Computed values

[r2SCAN+U] (01-12)-oriented dolomite-type MnSn(BO3)2 surface, terminated by a half-occupied layer of O over a half-occupied layer of B2O2, a half-occupied layer of O and MnSn, from the bulk band edges: surface ionization energy = 7.1 eV
[HSE] (100)-oriented C14H14Cl2N4Zn surface (P2_1, No. 4), terminated by H (out of CH2) over H (out of NH), H, a half-occupied layer of C, C, N (out of NH), Cl, CH (out of CH2) and CH3, from the bulk band edges: surface ionization energy = 6.3 eV
[r²SCAN] Li2SnS3 (C2/c), (001) surface, ending in half a plane of Li over 3 S, from the bulk band edges: surface ionization energy = 4.7 eV
[HSE] (110)-oriented FeAlF5 surface (Immm, No. 71), terminated by a half-occupied layer of F over F and FeAlF2, from the bulk band edges: surface ionization energy = 6.9 eV
[r2SCAN+D3(BJ)] HfSn2S4Se2 (C2/m, No. 12), two-dimensional structure, number of layers: 3: surface ionization energy = 6.3 eV
[mBEEF] (110)-oriented calcium stannate surface (Cmcm, No. 63), 12.0 Å slab: surface ionization energy = 6.0 eV [measured: CaSnO3 (Pnma): surface ionisation energy 8.207 eV (film, 17 nm, in situ UPS)]
[HSE] C7H6CuMo2N4O7 (P-1), (011) surface, ending in O (out of OH2) over 2 H (out of OH2) and N, from the bulk band edges: surface ionization energy = 8.0 eV
[HSE] (11-1)-oriented ferrous hydroxychloride surface (C2/m, No. 12), terminated by Cl over OH, from the bulk band edges: surface ionization energy = 5.2 eV
[r²SCAN] (001)-oriented Ag2Te4O11 surface (P-1, No. 2), terminated by a half-occupied layer of Te over Ag, from the bulk band edges: surface ionization energy = 6.0 eV
[HSE] (001)-oriented ordered Cd0.5Zn0.5SiAs2 surface (I-4, No. 82), terminated by a half-occupied layer of CdSi over 2 As, from the bulk band edges: surface ionization energy = 4.8 eV
[r²SCAN] Cu2SiO3 (Immm), (100) surface: surface ionization energy = 5.3 eV
[HSE] (010)-oriented lead titanate surface (P2/c, No. 13), terminated by Pb over 2 O and Ti, from the bulk band edges: surface ionization energy = 5.7 eV [measured: PbTiO3 (P4mm): surface ionisation energy 6.9 eV (valence band maximum relative to vacuum)]
[r²SCAN] (0001)-oriented ScAlCO surface (R-3m, No. 166), terminated by a half-occupied layer of Sc over O, from the bulk band edges: surface ionization energy = 2.5 eV
[HSE] (11-1)-oriented AgPdZr2F11 surface (C2/m, No. 12), terminated by PdF2 over F, from the bulk band edges: surface ionization energy = 8.0 eV
[HSE] Rb2CuBr3 (Pnma), (013) surface, ending in 2 Br over RbBr, from the bulk band edges: surface ionization energy = 5.8 eV
[HSE] (110)-oriented Dy2ZrS5 surface (Pnma, No. 62), terminated by S over 2 S, from the bulk band edges (remark: 4f levels left out): surface ionization energy = 6.2 eV